DFT results

* Cu4Pd7Ni (space group P-1): DFT (r2SCAN) plasma frequency 4.03 eV, rms Fermi velocity 3.96 ×10⁵ m/s, resistivity times mean free path 15.3 ×10⁻¹⁶ Ω m², lowest plasma frequency 3.48 eV, highest plasma frequency 4.63 eV, resistivity times mean free path along best axis 12.2 ×10⁻¹⁶ Ω m²
* Fm-3m ZrO2(110)/C2/c SnNb2O6(100): r2SCAN+rVV10 work of separation 1.07 J/m², shortest distance across 2.05 Å, interface dipole -0.47 eV
* In3AgAs2S2 (space group P-4m2): r2SCAN+rVV10 percent change of axes for 1 percent of volume (a) 0.29, percent change of axes for 1 percent of volume (c) 0.41
* FeAs2O7 (space group C2): r2SCAN+U plasma frequency 1.71 eV, rms Fermi velocity 2.80 ×10⁵ m/s, resistivity times mean free path 49.1 ×10⁻¹⁶ Ω m², lowest plasma frequency 1.17 eV, highest plasma frequency 2.21 eV, resistivity times mean free path along best axis 31.0 ×10⁻¹⁶ Ω m²
* PdCu2Au2 (space group Cmc21): DFT (r2SCAN) permittivity at 633 nm (ε1) -8.6, permittivity at 633 nm (ε2) 16
* Cd(IO3)F (space group P212121): DFT (r2SCAN) volume 14.7 Å³ per atom
* A15 V3Si (space group Pm-3n), (110) surface, ending in half a plane of V over V and Si: DFT (r2SCAN) work function 3.94 eV [lab value: V3Si (A15 (beta-tungsten structure), Pm-3n): work function = 4.4 eV ((001) face, previous measurement quoted)]
* Pt2PdZnO6 (space group Cmmm): r2SCAN shifted to the HSE06 gap calculated onset above band gap 0.24 eV, onset of direct absorption at 10 per μm 2.79 eV, direct absorption at 589 nm 0.00 per μm, efficiency of an ideal solar cell 0.5 μm thick by direct absorption 12.7 %